DFT results

According to r2SCAN meta-GGA, Ir2MoGa (space group P4/mmm) has an elastic constant (C11) of 541 GPa, an elastic constant (C12) of 127 GPa, an elastic constant (C13) of 220 GPa, an elastic constant (C33) of 376 GPa, an elastic constant (C44) of 151 GPa and an elastic constant (C66) of 122 GPa.
At the PET-OMat-S (machine-learned potential) level, orthorhombic Y₂HfO₅ (space group Cmcm, #63) (+1.2% biaxial strain in the (001) plane) shows a volume of 15.9 Å³/atom.
At the r2SCAN+rVV10 level, monoclinic AuRuTe₄ (space group P2/m, #10) shows a magnetic moment of 0.00 μB/atom.
At the r2SCAN+U and HSE06 level, trigonal BaMn₂F₆ (space group P-31m, #162) shows a strongest infrared line of 309 cm-1, a strongest infrared line's intensity of 1080 km/mol, a total infrared intensity of 2077 km/mol and a highest polar longitudinal frequency of 451 cm-1.
According to r2SCAN+rVV10, monoclinic Rb₂GeTe₂Se (space group C2/m, #12) has an energy above hull of 15 meV/atom, a cohesive energy of 3.08 eV/atom, a density of 4.15 g/cm³ and a formation energy with spin-orbit coupling of -0.838 eV/atom.
At the r2SCAN meta-GGA level, orthorhombic ordered In₁.₅Ga₀.₅Sn (space group Cmmm, #65) shows an electrons per atom (filled shells, Ga 4p) of 2.0, a band centre from the Fermi level (filled shells, Ga 4p) of -3.91 eV, an electrons per atom (filled shells, Sn 5s) of 1.5, a band centre from the Fermi level (filled shells, Sn 5s) of -6.68 eV, an electrons per atom (filled shells, Sn 5p) of 2.4 and a band centre from the Fermi level (filled shells, Sn 5p) of -2.91 eV.
According to r2SCAN+rVV10, the (10-1) surface of InTe2Se (space group P21/m) (ending in TeSe over Te) has an outer atoms move out from slab middle (Se) of -0.03 Å and an outer atoms move out from slab middle (Te) of 0.09 Å.
At the PET-MAD, Reuss's bound at 300 K, on a structure that the potential relaxed and DFT didn't level, hexagonal Re₂C (space group P6₃/mmc, #194) shows a bulk modulus of 360 GPa. In the lab, it shows a bulk modulus of 375 GPa (single crystal, single-crystal XRD under compression).
At the r2SCAN+U level, orthorhombic Bi₈Ni₈O₂₃ (space group Pmc2₁, #26) shows a magnetic moment of 0.00 μB/atom.
According to r2SCAN meta-GGA, monoclinic Ag₂ZnGeSeTe₃ (space group Cm, #8) (on the lattice of Ag2CdGeSeTe3) has a density of states within about 0.2 eV of the Fermi level of 0.061 states/eV per atom.
At the r2SCAN meta-GGA level, the (102) surface plane of orthorhombic Sc₂GeS₄ (space group Pnma, #62) (Ge-terminated, with 2 S beneath, from the bulk band edges) shows a surface electron affinity of 4.63 eV.
At the r2SCAN+rVV10 shifted to the HSE06 gap level, monoclinic C₁₆H₁₂O₃ (space group P2₁, #4) shows a calculated onset above band gap of 0.01 eV, an onset of direct absorption at 10 per μm of 2.63 eV, a direct absorption at 589 nm of 0.00 per μm and an efficiency of an ideal solar cell 0.5 μm thick by direct absorption of 12.7 %.
At the r2SCAN meta-GGA level, the (101) surface plane of tetragonal SmMg₂H₇ (space group P4₁2₁2, #92) (H-terminated, with 2 H beneath, from the bulk band edges) (remark: 4f levels left out) shows a surface ionization energy of 5.75 eV.
At the r2SCAN meta-GGA level, D03-type vanadium-gallium (remark: With all its spins parallel, the crystal lies 233 meV per spin above this order in r2SCAN, which is far less than in the model. So its spins don't follow the model, and none of these values can be relied on; may be wrong, to judge by measurements) shows a Neel temperature of 2350 K, a mean field temperature of 2880 K, a Curie Weiss temperature of -1300 K, a magnon bandwidth of 1160 meV and a fastest magnon speed of 270 km/s.
At the r2SCAN meta-GGA level, monoclinic Sc₆AsN₂S₃ (space group C2/m, #12) shows a states at the Fermi level per eV per atom of its element (Sc 3d) of 0.48, a states at the Fermi level per eV per atom of its element (As 4s) of 0.005, a states at the Fermi level per eV per atom of its element (As 4p) of 0.079, a states at the Fermi level per eV per atom of its element (N 2p) of 0.031 and a states at the Fermi level per eV per atom of its element (S 3p) of 0.051.
At the r2SCAN meta-GGA level, tetragonal Sc₅CuAl₄ (space group P4/mmm, #123) shows a reflectance (450 nm) of 50 %, a reflectance (550 nm) of 54 %, a reflectance (633 nm) of 55 % and a reflectance (650 nm) of 56 %.
According to r2SCAN with HSE06 band edges, potassium on the sodium site in orthorhombic KNaS (space group Pnma, #62) (in the growth that favours it most) has a formation energy with Fermi level in mid gap of 0.34 eV.
According to r2SCAN meta-GGA, the (11-20) surface plane of rhombohedral Ti₃N₂ (space group R-3c, #167) has a work function of 3.36 eV.
According to HSE06 hybrid DFT, MnTi2GeO6 (space group R3) has a sizes of the largest moments within atomic spheres (Mn) of 4.21 μB.
According to r2SCAN meta-GGA, hexagonal CeRu₃Si₂ (space group P6/mmm, #191) has a volume of 16.2 Å³/atom.
According to PET-MAD-S 1.6 (machine-learned potential), tetragonal TiPtAg (space group P4/nmm, #129) has a lowest optical phonon at the zone centre (negative if imaginary) of 72.04 cm⁻¹.
At the r2SCAN meta-GGA level, RbBaZnF6 (space group Imma) shows an energy above hull of 36 meV/atom, a cohesive energy of 4.00 eV/atom and a density of 4.11 g/cm³.
At the r2SCAN+rVV10 level, Ba2MgGa (space group R3m) shows a field gradient Vzz (Mg) of 2.98 ×10²¹ V/m², a field gradient's asymmetry (Mg) of 0.00, a quadrupole coupling size (Mg) of 14.3 MHz, a highest NQR line (Mg) of 4.30 MHz, a field gradient Vzz (Ga) of 6.05 ×10²¹ V/m² and a field gradient's asymmetry (Ga) of 0.00.
At the r2SCAN meta-GGA level, orthorhombic ordered Ba₀.₅Sr₀.₅Mg₅ (space group Pmmm, #47) (remark: metallic, and in good metals electrons carry most of the heat) shows a bulk over shear modulus of 1.48, a longitudinal sound speed of 5.02 km/s, a transverse sound speed of 3.00 km/s, a mean sound speed of 3.32 km/s, a Debye temperature of 323 K and a minimum lattice thermal conductivity of 0.66 W/(m K).
At the r2SCAN meta-GGA level, triclinic MnNi₆Ir₂ (space group P-1, #2) shows a magnetic moment of 0.95 μB/atom.
According to r2SCAN meta-GGA, monoclinic Ti₃NbB₄ (space group Pm, #6) has a bulk modulus of 229 GPa.
According to r2SCAN+rVV10 shifted to the HSE06 gap, Ba2MgBr6 (space group P21/c) has a refractive index at 589 nm (at 24° from a) of 1.89, a refractive index at 589 nm (at 57° from c) of 1.90 and a refractive index at 589 nm (along b) of 1.90.
According to r2SCAN shifted to the HSE06 gap, spinel FeSc₂S₄ has a refractive index at long wavelengths of 2.44, an electronic permittivity of 5.97, a refractive index at 589 nm of 2.60, an onset of direct absorption at 1 per μm of 2.47 eV, a calculated onset above band gap of 0.64 eV and an onset of direct absorption at 10 per μm of 3.31 eV.
According to r2SCAN shifted to the HSE06 gap, PbGaNbO5 (space group C2/c) has a refractive index at 589 nm (at 17° from c) of 2.27, a refractive index at 589 nm (along b) of 2.30 and a refractive index at 589 nm (at 42° from a) of 2.35.
At the r2SCAN meta-GGA level, monoclinic CaPd₃P₂ (space group C2/m, #12) shows a field gradient Vzz (Ca) of -1.23 ×10²¹ V/m², a field gradient's asymmetry (Ca) of 0.22, a quadrupole coupling size (Ca) of 1.21 MHz and a highest NQR line (Ca) of 0.259 MHz.
According to r2SCAN meta-GGA, monoclinic LaBiO₄ (space group C2/c, #15) has a lattice thermal conductivity in its best direction at 300 K by the Boltzmann equation in r2SCAN of 5.42 W/(m K).
At the r2SCAN meta-GGA level, monoclinic RbAuSeS₂ (space group C2/c, #15) shows a hole mass (harmonic mean over directions) of 1.355 m_e.